First-principles data

Calculations on CeLiKO3 (P21/m) with HSE06 yield a calculated lowest direct bandgap of 4.29 eV and a calculated fundamental gap including spin–orbit effects of 4.16 eV.

Calculations on manganese aluminum (Pm-3m) with HSE06 yield a density of states N(E) averaged over approximately EF ± 0.2 eV of 0.315 states/eV per atom, a spin polarization ratio near the Fermi energy of -56.25 % and a largest local magnetic moment (spin contribution) of 3.909 Bohr magnetons. As measured, MnAl (τ, P4/mmm) has an ordered moment of 1.94 μB (for Mn).

With r2SCAN+rVV10 with HSE06 band edges, we obtain for a film of SnTe(111) on PbI2(0001) [4H polytype] a ΔEv (SnTe relative to PbI2) of 2.59 eV and a ΔEc (SnTe relative to PbI2) of 0.642 eV.

With r²SCAN, we obtain for a randomly mixed alloy of Cr3.75W1.25Si3 (I4/mcm) a mean magnitude of ms(Cr) inside atomic spheres of 1.75 Bohr magnetons and a mean magnitude of ms(W) inside atomic spheres of 0.06 Bohr magnetons.

With r²SCAN, we obtain for Ru2Y3La2 (C2/m) an EFG tensor eigenvalue Vzz for La of -7.84 ×10²¹ V/m², a La-site field-gradient asymmetry parameter of 0.38, an absolute value of the nuclear quadrupole coupling constant of lanthanum of 39.1 MHz, a max. NQR freq. (La) of 8.25 MHz, an EFG tensor eigenvalue Vzz for Ru of -8.20 ×10²¹ V/m² and a Ru-site field-gradient asymmetry parameter of 0.26.

With r2SCAN+rVV10, we obtain for non-crystalline Na–O–K–Ba–P (6.1 at.% Na, 62.5 at.% O, 6.7 at.% K, 3.8 at.% Ba and 20.9 at.% P) (remark: a learned potential made the glass) a Born effective charge averaged over Ba atoms of 2.64 e, a Born effective charge averaged over K atoms of 1.21 e, a Born effective charge averaged over Na atoms of 1.12 e, a Born effective charge averaged over O atoms of -1.49 e and a Born effective charge averaged over P atoms of 3.25 e.

Calculations on gallium antimonate (Cmmm) with r²SCAN yield a B/G of 1.91, a longitudinal wave velocity of 7.37 km s⁻¹, a transverse sound velocity of 4.09 km s⁻¹, a Debye velocity of 4.56 km s⁻¹, a ΘD of 615 K and a κph,min of 1.8 W/(m K).

Calculations on In2B3Sb5 (R3m) with PBEsol (remark: doubtful) yield a density of states N(E) averaged over approximately EF ± 0.2 eV of 0.443 states/eV per atom.

With r²SCAN, we obtain for Sr2AuZn (Amm2) (remark: metallic, and in good metals electrons carry most of the heat) an electronic thermal conductivity from the Wiedemann–Franz law at 300 K of 28 W/(m K), a B/G of 2.47, a longitudinal wave velocity of 2.92 km s⁻¹, a transverse sound velocity of 1.50 km s⁻¹, a Debye velocity of 1.68 km s⁻¹, a ΘD of 160 K and a κph,min of 0.34 W/(m K).

With r²SCAN, we obtain for Ca2PtGa6 (P-3m1) a Drude plasma frequency of 4.81 eV, an rms band velocity at the Fermi level of 6.56 ×10⁵ m/s, a λ × ρ0 of 15.2 ×10⁻¹⁶ Ω m², a lowest free-carrier plasma energy of 4.72 eV, a largest intraband plasma frequency of 4.86 eV and a ρλ product along the best axis of 14.8 ×10⁻¹⁶ Ω m².

Calculations on holes in La4Bi2O9 (P1) with r2SCAN with spin–orbit coupling yield a (PF/τ)_max (300 K) of 7.2 ×10¹⁰ W/(m K² s), a (PF/τ)_max (600 K) of 11 ×10¹⁰ W/(m K² s) and a (PF/τ)_max (900 K) of 13 ×10¹⁰ W/(m K² s).

Calculations on Ni5O8 (C2/m) with PBEsol+U yield a highest LO frequency of the IR-active modes of 694 1/cm.

Calculations on Sn3AlHf2 (Amm2) with r²SCAN yield a volume-normalized absorption cross section of a small nanosphere in water (400–700 nm) of 9.7 μm²/μm³ and a volume-normalized absorption cross section of a small nanosphere in water (700–1350 nm) of 4.4 μm²/μm³.

With r²SCAN, we obtain for CsCdCoH6 (P312) (at 12 GPa) a conduction-band effective mass of 0.97 m₀.

Calculations on B2 RhGa (Pm-3m) with r²SCAN yield a volume per atom of 13.5 Å^3/atom. When it is measured, the volume is 13.55 Å³/atom (diffraction).

With r²SCAN, we obtain for Zr2Sc2O7 (C2/m) (remark: doubtful) a hole conductivity effective mass (directional harmonic mean) of 2.717 m₀.